Calculated properties

Formula & Space group & Case & Theory & Result & observed \\
\hline
CoSnS & P21/c & at 600 K & DFT-r2SCAN & frequency at 50% cumulative lattice thermal conductivity for 100 nm grains 69 cm⁻¹; frequency at 90% cumulative lattice thermal conductivity for 100 nm grains 140 cm⁻¹ & - \\
La4RuCu3 & P4/mmm & - & DFT-r2SCAN & volume per atom 23.8 Å³ per atom & - \\
Li2Fe3Si3 & P4/nmm, No. 129 & double counting: fixed, bands: r2scan, kelvin: 600 & r2SCAN+DMFT at 600 K with a fixed double counting & magnetic-ion PDOS normalized to the total DOS at the poorer DMFT gap edge (0 when the gap is absent or determined by a wide band) 0.00 % & - \\
La2ZnAs4 & P-4m2, No. 115 & - & DFT-r2SCAN & first-neighbor distance r(Zn–As) 2.51 angstrom; dNN(As–As) 2.84 angstrom; first-neighbor distance r(La–As) 3.07 angstrom & - \\
Mo2W2Se7S & Cm, No. 8 & -1% uniaxial deformation along [001] & rVV10 & volume per atom 20.9 Å³ per atom & - \\
AgCd2GaSe4 & Cm, No. 8 & - & HSE06+D3 & calculated minimum vertical gap between the valence and conduction bands 0.71 eV; bandgap calculated with spin–orbit coupling (SOC) 0.68 eV; ρ_calc 5.77 g/cc; decomposition energy ΔEd (compound minus competing phases) 53 meV per atom & AgCd2GaSe4 (orthorhombic wurtzite superstructure): density = 5.763 g/cm³ (calculated from lattice parameters); AgCd2GaSe4 (phase not stated): band gap = 1.7 eV (293 K, approximate value); AgCd2GaSe4 (Pmn21): band gap = 1.7 eV (293 K, optical absorption edge) \\
Ga5Ge3 & Cmcm & - & DFT-r2SCAN & ΔEf 0.15 eV/atom & - \\
Y2PtGe2 & C2/m, No. 12 & - & DFT-r2SCAN & DOS at EF 0.53 per eV per atom & - \\